DFT results

- BaAgAuGeS4 (C2, No. 5): r2SCAN+rVV10 and r2SCAN largest thickness-shear coupling k² 5.2 %, highest transverse thin-film piezoelectric coefficient e_31,f 0.36 C/m2, max. energy harvesting FoM 1.2 GPa
- MgGa2SnAs4 (I-42m, No. 121), self-trapped electron: r2SCAN+rVV10 (remark: no self-trapped carrier was found) energy gain upon self-trapping 0.00 eV
- ordered Zr0.5Ti0.5GeO4 (I-4, No. 82), under biaxial strain of -1.2% in the (001) plane: DFT-PBEsol E_strained − E_unstrained 4.379 meV atom⁻¹, ⟨σ_∥⟩ (tension positive) -5.967 GPa
- Ni7Sn (Fm-3m): DFT (r2SCAN) Ni 3d contribution to N(E_F) in states per eV per Ni atom 0.83, Sn 5s contribution to N(E_F) in states per eV per Sn atom 0.046, Sn 5p contribution to N(E_F) in states per eV per Sn atom 0.16
- Zn3BeS4 (I-42m), at 600 K: DFT (r2SCAN) ω at 50% κ_ph accumulation 49 1/cm, ω at 90% κ_ph accumulation 95 1/cm
- M-YNbO4, vacancy on the yttrium sublattice, at the allowed chemical potentials that minimize its formation energy: r2SCAN with HSE06 band edges (remark: further charges may be stable) defect formation energy at mid-gap 2.36 eV
- Ca3Al3SbSi2O14 (P321, No. 150), electrons: HSE06 + spin-orbit coupling Seebeck coefficient at 600 K and a carrier concentration of 1e+18 cm⁻³ -494 μV K⁻¹, Seebeck coefficient at 600 K and a carrier concentration of 1e+19 cm⁻³ -298 μV K⁻¹, Seebeck coefficient at 600 K and a carrier concentration of 1e+20 cm⁻³ -125 μV K⁻¹
- Na2LiPt2O6 (C2/m, No. 12): DFT (r2SCAN) Bader partial charge averaged over Na sites 0.88 e, Bader partial charge averaged over Li sites 0.90 e, Bader partial charge averaged over Pt sites 1.66 e, Bader partial charge averaged over O sites -1.00 e
- LiO (P42/mnm, No. 136), at 10 GPa: DFT (r2SCAN) computed energy gap 3.9 eV [experimental value: LiO (P63/mmc) at ambient pressure: optical gap 3.0 eV (powder, 295 K, UV/Vis diffuse reflectance)]
- C16H12ClNOS (P-1, No. 2): r2SCAN+rVV10 Cl-site V_zz 34.3 ×10²¹ V/m², quadrupole asymmetry parameter for chlorine 0.14, absolute value of the nuclear quadrupole coupling constant of chlorine 67.7 MHz, highest zero-field quadrupole resonance frequency of the Cl nuclei 33.9 MHz
- C11H11NO5Zn(10-2) surface (P-1, No. 2), outermost layer H (out of COH2), subsurface CH2 (out of C5H3), half a plane of H, O (out of O2H), half a plane of H, OH (out of O2H), half a plane of H, N, C4H (out of C5H3), C, ZnCH, O, 3 C, COH (out of COH2) and H: r2SCAN+rVV10 computed surface band gap 3.39 eV
- orthorhombic Mn2B(100) surface: DFT (r2SCAN) vacuum work function 4.5 eV